Crystal  Space group  Case  Functional  Remark  Result  measured
Ni4Ir  I4/m  -  r²SCAN  -  elastic constant (C16) -38.9 GPa  -
HfNF  P2_1/c  -  r²SCAN  -  highest polar longitudinal frequency 854 cm-1  -
TiVO4  C222_1  -  r2SCANh  -  calculated band gap 1.4 eV  -
C26H32N2NiO2S4  P-1  -  r2SCAN+rVV10  -  mean Bader basin volume (N) 11.7 Å³; mean Bader basin volume (H) 6.7 Å³; mean Bader basin volume (Ni) 13.0 Å³; mean Bader basin volume (C) 9.5 Å³; mean Bader basin volume (O) 14.9 Å³; mean Bader basin volume (S) 27.0 Å³  -
matlockite-type SrBrF  -  calculated at 600 K  r²SCAN  -  cubic forces at classical thermal displacements percent of harmonic 26; four phonon percent of heat carrying phonons scattering 23; tunnelling percent of conductivity 14  -
SrCa2Ag  P4mm  -  r²SCAN  -  cohesive energy 2.33 eV/atom; density 3.15 g/cm³  -
B3Al5As3Bi5  R3m  -  r²SCAN  -  density 6.066 g/cm³; mean distance to the nearest neighbour 2.425 Å; lattice constant a 4.090 Å; lattice constant c 81.47 Å; mean distance from the Bi site to its 4 nearest neighbours 2.581 Å  -
NiAs-type PtBi  -  -  r²SCAN  -  plasma energy 7.2 eV; root mean square Fermi speed 1.02 ×10⁶ m/s; states of both spins at Fermi level 0.44 per eV per atom; electron phonon coupling lambda 0.52; transport electron phonon coupling 0.51; phonon energy below which half of the transport coupling lies 7.8 meV  electron–phonon coupling constant 0.5264 (single crystal, by McMillan's formula, McMillan relation from measured Tc and calorimetric Debye temperature)
MgIn  Pmma  -  r²SCAN  metallic, and in good metals electrons carry most of the heat  bulk over shear modulus 4.28; longitudinal sound speed 3.43 km/s; transverse sound speed 1.45 km/s; mean sound speed 1.64 km/s; Debye temperature 172 K; minimum lattice thermal conductivity 0.44 W/(m K)  -
Ag(O2)F  Cmcm  -  r2SCAN+rVV10 and HSE06  -  strongest infrared line 156 cm-1; strongest infrared line's intensity 91.8 km/mol; total infrared intensity 327 km/mol; highest polar longitudinal frequency 1418 cm-1  -
Mg4LaGa3  P4/mmm  -  r²SCAN  -  phonon-limited resistivity at 300 K 16 μΩ cm  -
ZnSeO3  Pbca  at 300 K  r²SCAN  -  cubic forces at classical thermal displacements percent of harmonic 15; four phonon percent of heat carrying phonons scattering 11; tunnelling percent of conductivity 16  -